Calculated properties

r2SCAN+U run on Na2CoTeO6 in Cc finished: Weiss temperature θW = -0.96 K
r2SCAN+SOC run on LaMnF5 in C2/c finished: MAE/V = 0.019 MJ/m³, E_MAE = 0.015 meV per magnetic atom
SevenNet-l3i5 (machine-learned potential) run on LaCoPtSi2 in P4/nmm, using the LaIrPtSi2 cell parameters finished: compression modulus = 99 GPa
DFT-r2SCAN run on Ti5ZnGa4 in P4/mmm finished: ρλ figure of merit along the worst transport axis = 36.0 ×10⁻¹⁶ Ω m²
DFT-r2SCAN run on BaPb2BrF5 in P4/nmm, T = 300 K finished: lattice thermal conductivity κL in the a direction = 1.2 W/m·K, lattice thermal conductivity along the b axis = 1.2 W/m·K, lattice thermal conductivity along [001] = 0.47 W/m·K
r2SCAN+rVV10 shifted to the HSE06 gap run on K3La3HfSe8 in R-3m finished: RI (long-wavelength limit) = 2.31, electronic dielectric constant = 5.32, 589 nm refractive index = 2.50, zero-frequency electronic birefringence Δn(0) = 0.193, 589 nm birefringence = 0.277, E_onset (direct absorption, α = 1/μm) = 2.91 eV
r2SCAN+rVV10 shifted to the HSE06 gap run on C8H16Ag2N8Pt in P-1 finished: RI (long-wavelength limit) = 1.79, electronic dielectric constant = 3.22, 589 nm refractive index = 1.85, zero-frequency electronic birefringence Δn(0) = 0.165, 589 nm birefringence = 0.226, Abbe number = 18
DFT-PBEsol run on Zr2Zn in C2/m finished: density of states N(E) averaged over approximately EF ± 0.4 eV = 0.926 states/eV per atom, highest zone-center phonon frequency of the computed cell = 206.4 cm-1
DFT-r2SCAN run on La3Pt4As2 in C2/m finished: Fermi-level density of states = 0.34 per eV per atom
DFT-r2SCAN run on MnGa2S4 in P-42m, T = 300 K finished: a-axis lattice thermal conductivity of a single 100 nm grain = 8.9 W/m·K, b-axis lattice thermal conductivity of a single 100 nm grain = 8.9 W/m·K, intragranular κ_lat along the c axis (grain size 100 nm) = 3.8 W/m·K
DFT-r2SCAN run on Ba2AgTeO6 in I4/m finished: number of electrons in occupied 4d states per Ag atom = 9.4, normalized first moment of the occupied Ag 4d projected density of states about the VBM = -3.03 eV, number of electrons in occupied 5p states per Ba atom = 5.9, normalized first moment of the occupied Ba 5p projected density of states about the VBM = -10.71 eV, number of electrons in occupied 5s states per Te atom = 0.7, normalized first moment of the occupied Te 5s projected density of states about the VBM = -9.36 eV
r2SCAN+rVV10 run on Tl4Pd3Cl10 in I-42d finished: average volume per atom = 25.5 Å³/atom; vs observed: volume 26.48 Å³/atom (diffraction)